Calculated properties

As measured, Zr2N2S (P63/mmc) has a volume of 14.47 Å³/atom (diffraction). r²SCANh gives beta-Zr2N2S an average volume per atom of 14.5 Å^3/atom.
r2SCAN gives BaPtF [#166] an average partial charge on barium by Bader partitioning of 1.55 e, an average partial charge on platinum by Bader partitioning of -0.69 e and an average partial charge on fluorine by Bader partitioning of -0.86 e.
r²SCAN with HSE06 band edges gives chlorine at the oxygen position in Lu2O2(O2) [#12] (site 4i at 0.4 0 0.55) a ZPL of the conduction-band-to-defect transition (initial charge state 0) of 3.01 eV, a lattice relaxation energy for electron capture by the 0 charge state of 1.34 eV, an average vibrational quantum for electron capture by a centre of charge 0 of 52 meV, a S (Huang–Rhys, lower bound) for e⁻ capture at q = 0 of 25.5, a classical energy barrier to non-radiative electron capture by the defect in charge state 0 of 0.52 eV and a luminescence band maximum for radiative capture of an electron by the defect with charge 0 of 1.67 eV.
r2SCAN predicts that Zr2Zn [#63] has an EFG tensor eigenvalue Vzz for Zn of -3.00 ×10²¹ V/m², an asymmetry parameter of the electric field gradient at Zn of 0.48, an absolute value of eQV_zz/h at the zinc nucleus of 8.86 MHz and a highest ν_NQR(Zn) of 2.55 MHz.
r2SCAN gives BaIn2Sn [#11] an EFG tensor eigenvalue Vzz for Ba of 1.99 ×10²¹ V/m², an asymmetry parameter of the electric field gradient at Ba of 0.70, an absolute value of eQV_zz/h at the barium nucleus of 11.3 MHz, a highest ν_NQR(Ba) of 6.11 MHz, an EFG tensor eigenvalue Vzz for Sn of 4.62 ×10²¹ V/m² and an asymmetry parameter of the electric field gradient at Sn of 0.10.
r²SCAN+U and HSE06 predicts that Ti3V2O9 [#15] has a low-frequency dielectric constant of 46.3.
r2SCAN gives Ho2OsGe2 [#12] (remark: metallic, and in good metals electrons carry most of the heat) a κel at room temperature from the Wiedemann–Franz relation of 4.8 W/(m·K), a Pugh's ratio B/G of 1.80, a speed of sound (longitudinal) of 4.25 km s⁻¹, a transverse sound velocity of 2.40 km s⁻¹, an average acoustic velocity of 2.67 km s⁻¹, a T_Debye of 292 K and an amorphous limit of the lattice thermal conductivity of 0.68 W/(m·K).
r2SCAN gives Cr2Si [#139] a maximum atomic magnetic moment μ_max of 1.39 Bohr magnetons, a magnetization of 0.00 T, an abs((N_↑ − N_↓)/(N_↑ + N_↓)) at EF of 0.00 % and an energy gain of the FM state over the most stable alternative spin configuration of -24 meV per magnetic atom.
r²SCAN+rVV10 gives C13H13NO4 [#5] a per-atom electron population of the occupied N(2p) states of 1.9 and a VBM-referenced center of mass of the occupied N 2p partial DOS of -7.72 eV.
r2SCAN gives KEu(CO3)2 [#15] a per-atom electron population of the occupied C(2p) states of 1.4, a VBM-referenced center of mass of the occupied C 2p partial DOS of -6.12 eV, a per-atom electron population of the occupied O(2p) states of 4.7 and a VBM-referenced center of mass of the occupied O 2p partial DOS of -3.29 eV.
r²SCAN+rVV10 predicts that CaAu2Bi2 [#11] has a wavelength of the dip in reflectivity of 490 nm and a dip reflectivity R_dip of 55 %.
r2SCAN predicts that Ba3Al(BO3)3 [#148] (remark: without LO-TO splitting) has a maximum zone-center phonon frequency (no LO-TO splitting) of 1315 cm^-1.
r²SCAN+rVV10 predicts that a-In18.6Si9.8Ge8O63.6 (remark: a learned potential made the glass) has a k_min(300 K) in the Cahill-Pohl model of 0.91 W/(m·K), a κ_min (Cahill-Pohl, high-T limit) of 1.0 W/(m·K), a vL of 4.94 km s⁻¹ and a S-wave velocity of 2.56 km s⁻¹.
r²SCAN+rVV10 predicts that Li(N2H4)(BH4) [#9] has an effective mass of holes in the a direction of 3.6 m_0 and a mh* along b of 8.4 m_0.
Measurements on InGaS3 (P61) find a band gap of 2.73 eV (imaging spectroscopic ellipsometry). an optimally tuned hybrid with spin-orbit coupling predicts that InGaS3 [Cmc21] has a calculated VBM–CBM gap of 3.15 eV.
HSE06 gives Ga on As's site next to N on As's site in zinc-blende GaAs [F-43m] a (+/0) CTL above the VBM of 0.16 eV, a (+/0) CTL below the CBM of 1.19 eV, a (0/-) CTL above the VBM of 0.51 eV, a (0/-) CTL below the CBM of 0.84 eV, a (-/2-) CTL above the VBM of 0.80 eV and a (-/2-) CTL below the CBM of 0.54 eV.